{"formula": "ZrPt5As", "sg": "#123", "xc": "r2SCAN", "formation energy [eV atom⁻¹]": -0.76}
{"formula": "Tl3ScSi2Te6", "sg": "P-31c", "xc": "r2SCAN+rVV10", "formation energy [eV atom⁻¹]": -0.50}
{"formula": "Mn3GaC", "sg": "#221", "xc": "r2SCAN", "formation energy [eV atom⁻¹]": -0.16}
{"formula": "Zr3Al3C", "sg": "Fd-3m", "xc": "r2SCAN", "formation energy [eV atom⁻¹]": -0.63}
{"formula": "La5YIn6", "sg": "#71", "xc": "r2SCAN", "formation energy [eV atom⁻¹]": -0.64}
{"formula": "Sc2GaAlAs4", "sg": "#38", "xc": "PBEsol", "formation energy [eV atom⁻¹]": -0.51}
{"formula": "Ti2Co5ZnB2", "sg": "#127", "xc": "r2SCAN", "formation energy [eV atom⁻¹]": -0.43}
{"formula": "W0.872Hf0.128S2", "sg": "#160", "case": "disordered solid solution", "xc": "r2SCAN+rVV10", "remark": "The semilocal gap was 0.10 eV narrower at other k-points than at the end members' valleys, so the gap is too wide by about that", "formation energy [eV atom⁻¹]": -0.96}
{"formula": "WTiMo2Te8", "sg": "#25", "xc": "vdW-DF-cx", "remark": "doubtful: it includes the strain energy of another functional's geometry", "formation energy [eV atom⁻¹]": -0.27}
{"formula": "Y3Ni4In7", "sg": "C2/m", "xc": "r2SCAN", "formation energy [eV atom⁻¹]": -0.44}
{"formula": "HfCuSn", "sg": "#216", "xc": "vdW-DF3-opt1", "formation energy [eV atom⁻¹]": -0.22}
{"formula": "Ba3BiPu2O9", "sg": "#8", "xc": "r2SCAN+U", "formation energy [eV atom⁻¹]": -2.93}
{"formula": "sodium hexatitanate (Na2Ti6O13)", "sg": "#12", "experimental value": "formation enthalpy -6320 kJ/mol, or -3.12 eV/atom (powder, 298.15 K, hydrofluoric acid solution calorimetry)", "xc": "r2SCAN", "formation energy [eV atom⁻¹]": -3.16}
{"formula": "SbAs3Te6", "sg": "#160", "xc": "r2SCAN+rVV10", "formation energy [eV atom⁻¹]": -0.02}
{"formula": "ellisite (Tl3AsS3)", "xc": "PBEsol", "formation energy [eV atom⁻¹]": -0.30}
{"formula": "Sr2Mg2Ga", "sg": "#15", "xc": "r2SCAN", "formation energy [eV atom⁻¹]": -0.21}
{"formula": "Sr2Pt4CuAs3", "sg": "#115", "xc": "r2SCAN", "formation energy [eV atom⁻¹]": -0.78}
{"formula": "Au3Ge2", "sg": "#2", "xc": "r2SCAN", "formation energy [eV atom⁻¹]": 0.12}
{"formula": "Pb2ZnSeS2", "sg": "#15", "xc": "HSE06", "formation energy [eV atom⁻¹]": -0.55}
{"formula": "Y2Zn15Ga2", "sg": "#166", "xc": "r2SCAN", "formation energy [eV atom⁻¹]": -0.28}
{"formula": "Cd2SSe", "sg": "#8", "xc": "PBEsol", "formation energy [eV atom⁻¹]": -0.60}
{"formula": "RbHfF5", "sg": "P21/c", "xc": "r2SCAN+rVV10", "formation energy [eV atom⁻¹]": -3.90}
{"formula": "Mg2AgZn2Hg", "sg": "#12", "xc": "PET-MAD-S 1.6 (machine-learned potential)", "formation energy [eV atom⁻¹]": -0.12}
{"formula": "Mo5As4", "sg": "#87", "xc": "r2SCAN", "formation energy [eV atom⁻¹]": -0.32}
{"formula": "Zn2MoSiN4", "sg": "Pm", "xc": "r2SCAN", "formation energy [eV atom⁻¹]": -0.62}
{"formula": "hexagonal PtPb", "experimental value": "formation enthalpy -69 kJ/mol (by direct synthesis calorimetry)", "xc": "SCAN", "formation energy [eV atom⁻¹]": -0.26}
{"formula": "TlH4Cl", "sg": "#12", "xc": "r2SCAN+rVV10", "formation energy [eV atom⁻¹]": -0.35}
{"formula": "KZn2AlS4", "sg": "I-42m", "xc": "r2SCAN", "formation energy [eV atom⁻¹]": -1.11}
{"formula": "K2(NO2)(NO3)", "sg": "#5", "case": "spin-paired calculation", "xc": "r2SCAN", "formation energy [eV atom⁻¹]": -1.01}
{"formula": "Ti3Mo4C7", "sg": "#146", "xc": "r2SCAN", "formation energy [eV atom⁻¹]": -0.42}
{"formula": "Ti3GaC", "sg": "#65", "xc": "r2SCAN", "formation energy [eV atom⁻¹]": -0.68}
{"formula": "BaSn3S4", "sg": "#8", "xc": "r2SCAN+rVV10", "formation energy [eV atom⁻¹]": -0.99}